DFT results

Crystal	Space group	Case	Method	Remark	Theoretical electronic band gap [eV]	measured
Cu2SiSe0.312S2.688	Cc	random alloy	HSE06	-	2.3	-
MgCdTe2	P-4m2	+2.4% biaxial strain in the (001) plane, other dimensions held	HSE06	-	2.1	-
CaPuV2O8	I-4m2	-	r2SCAN	-	1.6	-
Tm2PdPtSb2	P-4m2	-	HISS	doubtful	0.4	-
rubidium carbonate	P2_1/c	-	PBE	-	3.2	-
NaAuS	C2/m	-	HSE06	-	2.6	-
Li2TlInCl6	R-3	-	HSE06	-	4.5	-
molybdenite (molybdenum disulphide)	P6_3/mmc	-	DD-r2SCANH with spin-orbit coupling	-	1.4	-
CuAlSe2	P42/m	(101) surface, 8.3 Å film	GW (G0W0 from PBEsol)	-	3.8	bulk CuAlSe2 (chalcopyrite, I-42d): band gap = 2.7 eV (direct)
Y3NiIn3Si2	P-62m	-	r2SCAN	-	0.0	-
LiCuIn2Te4	I-4	-	HSE06 with spin-orbit coupling	-	1.3	-
CuSc4MnSe8	R3m	-	HSE06	-	0.0	-
C20H14BrClN2O2	P-1	-	HSE06	-	3.4	-
CsCl-type CuPd	-	-	r2SCAN	-	0.0	band gap = 0 eV (metallic, no gap)
monoclinic tungsten(VI) oxide	P2_1/c	-	r2SCAN	-	2.0	band gap = 2.6 eV
Rb3KTl4Cl8	R-3m	-	r2SCAN+rVV10	-	3.9	-
Cu2Sb-type MnAlGe	P4/nmm	-	r2SCAN	-	0.0	band gap = 0 eV (metallic, no gap)
CsNiNpSe3	P21/m	-	r2SCAN+rVV10	-	0.0	-
Sr5La	Amm2	-	r2SCAN	-	0.0	-
CaYSe2	P4/mmm	-	HSE06	-	0.0	-
La7VO7Se5	Cmcm	-	HSE06	-	2.2	-
Bi2Cu2ZrO4Se2	I4/mmm	-	r2SCAN	-	0.6	-
rock-salt calcium selenide	Fm-3m	on the r2SCAN+rVV10 structure	PBEsol with ACBN0's U's	-	3.4	band gap = 3.85 eV (NaCl type, single crystal, 2 K, indirect, X conduction band to Gamma valence band)
ScAsTe	Pnma	-	HSE06	-	0.5	-
SrV2O5	Pmmn	-	HSE06	-	3.3	-
CdAg3	P6_3/mmc	+0.75% biaxial strain in the (0001) plane	r2SCAN	-	0.0	-
anti-NiAs-type niobium mononitride	-	-0.8% uniaxial strain along [0001]	HSE12	-	0.0	unstrained NbN (δ, cubic, Fm-3m): band gap = 0 eV (a metal, no gap)
Ag8Al	I4/mmm	+3% biaxial strain in the (110) plane	HSE06	-	0.0	-
MgPb6S7	C2/m	-	r2SCAN	-	1.0	-
RbI2Br	Cm	-	HSE06	-	2.4	-
Sn2SiF8	C2/m	-	HSE06	-	5.3	-
LiAsO3	C2/c	-	HSE06	-	5.4	-